Q: What does r²SCAN give for tetragonal lead(II) titanate (PbTiO3) in P4mm (under 4 GPa)?
A: The atomic volume is 12.2 Å³ per atom.
Measurements on PbTiO3 (P4mm) at ambient pressure find a volume of 12.63 Å³/atom (diffraction).

Q: What does r2SCAN+U give for monoclinic Rb3CrO4 (rubidium chromium oxide) in P2_1?
A: The atomic volume is 20.0 Å³ per atom.

Task: estimate the MACE-MPA-0 (machine-learned potential) result for LaIr2Si2 in I4/mmm.
Answer: atomic volume 17.8 Å³ per atom
Experiment gives LaIr2Si2 (I4/mmm) a volume of 17.18 Å³/atom (diffraction).

Task: estimate the r²SCAN result for orthorhombic SrLaNi4P4 (strontium lanthanum nickel phosphide) in Cmmm.
Answer: atomic volume 16.4 Å³ per atom

Q: What does GGA-PBE give for ZrOs in Pm-3m?
A: The atomic volume is 17.7 Å³ per atom.
Experiment gives ZrOs (Pm-3m) a volume of 17.37 Å³/atom (diffraction).

Task: estimate the r²SCAN result for G-phase Mg6Ni16Si7.
Answer: atomic volume 12.1 Å³ per atom

Task: estimate the r²SCAN result for tetragonal YbRh2P2 (ytterbium rhodium phosphide) in I4/mmm.
Answer: atomic volume 15.3 Å³ per atom

Q: What does r²SCAN give for BaSr2WO6 in R3?
A: The atomic volume is 15.4 Å³ per atom.

Task: estimate the r²SCAN result for tetragonal V-Zn compound V4Zn5 in I4/mmm.
Answer: atomic volume 13.7 Å³ per atom
Experiment gives V4Zn5 (I4/mmm) a volume of 14.22 Å³/atom (diffraction).

Task: estimate the r²SCAN result for tetragonal RbLiMgI4 (rubidium lithium magnesium iodide) in I-4.
Answer: atomic volume 43.1 Å³ per atom

Q: What does GGA-PBEsol give for 4H-zinc monosulfide?
A: The atomic volume is 19.2 Å³ per atom.
Measurements on it find a volume of 19.81 Å³/atom (4-layer polytype, diffraction).

Q: What does r²SCAN give for cubic RhAsS in P2_13?
A: The atomic volume is 16.3 Å³ per atom.

Q: What does WC give for wurtzite aluminium nitride in P6_3mc (+1.2% biaxial strain parallel to (0001))?
A: The atomic volume is 10.7 Å³ per atom.
Experimentally, unstrained AlN (P63mc) has a volume of 10.43 Å³/atom (diffraction).

Q: What does r2SCAN+U+rVV10 give for AlMoCl6 in R-3?
A: The atomic volume is 23.0 Å³ per atom.

Q: What does r²SCAN give for BaAuSi3 in I4mm?
A: The atomic volume is 20.6 Å³ per atom.

Q: What does r2SCAN+rVV10 give for rhombohedral LiCoP2Se6 in R3?
A: The atomic volume is 21.5 Å³ per atom.